* alpha-cristobalite SiO₂, (101) surface plane, 8.2 Å thick film: r²SCAN+D4 conduction band minimum below the vacuum level 2.73 eV [observed: SiO2 (amorphous): surface electron affinity 0.9 eV (300 K, approximate)]
* K₂CuRhCl₆ in Fm3̄m: r²SCAN+SOC valence-band spin splitting 0.00 meV, valence-band spin-splitting constant 0.00 eV Å, magnitude of the conduction-band spin splitting 0.00 meV, SOC-induced spin-splitting parameter α (conduction band) 0.00 eV Å
* high-temperature clinoenstatite (MgSiO₃) in C2/c, at T = 600 K: r2SCAN median mean free path Λ of thermal energy carriers 11 nm, thermal-conductivity-weighted median phonon group velocity 4.2 km s⁻¹, median τ_ph (heat carriers) 2.3 ps
* CsCl-type YZn: r2SCAN (remark: metallic, and in good metals electrons carry most of the heat) κ_e (Wiedemann–Franz, 300 K) 19 W/m-K, K/μ 1.74, compressional wave velocity 4.53 km s⁻¹, speed of sound (transverse waves) 2.58 km s⁻¹, mean acoustic wave velocity 2.87 km s⁻¹, T_D 302 K, minimum lattice thermal conductivity κ_min 0.67 W/m-K [observed: Debye temperature 306.8 K (single crystal, from elastic constants, single-crystal elastic constants)]
* LaRuGeN in P4/nmm: PBEsol (remark: without LO-TO splitting) highest Γ-point phonon frequency 642 cm^-1
* 2H-SiC, substitutional scandium impurity at the silicon site (ScSi): r²SCAN, against HSE06's band edges acceptor charge transition level referenced to the VBM 0.50 eV, depth of the defect's deepest level from the nearer band edge 0.50 eV
* CaIn₂S₄ in Cccm: r2SCAN rms vibrational amplitude of calcium along a single axis at T = 0 K 0.061 Å, rms vibrational amplitude of indium along a single axis at T = 0 K 0.043 Å, rms vibrational amplitude of sulfur along a single axis at T = 0 K 0.055 Å
* CaIn₂Sb₂ in P6₃/mmc: r²SCAN+rVV10 interband absorption onset energy 1.06 eV, solar absorptivity of the opaque material 57 %, fraction of daylight transmitted by a 10-nm-thick film 24 %, width of the energy range where the principal components of Re ε differ in sign 0.00 eV, mean interband ε″ (800–2500 nm) 1.0